Measured properties

- NaSn (I41/acd, Z = 32, 295 K, diffraction): unit cell volume (experimental) 1911 Å³
- CaTcO3 (Pnma, 20 atoms per cell, 4 K, diffraction): unit cell volume (experimental) 230.6 Å³
- TiAs (α, TiAs type, P63/mmc, 8 atoms per cell, 298 K): unit cell volume (experimental) 138.6 Å³
- ZrSiO4 (zircon, I41/amd, 24 atoms per cell, natural, slightly radiation-damaged, R200 size fraction, X-ray powder diffraction): unit cell volume (experimental) 262.3 Å³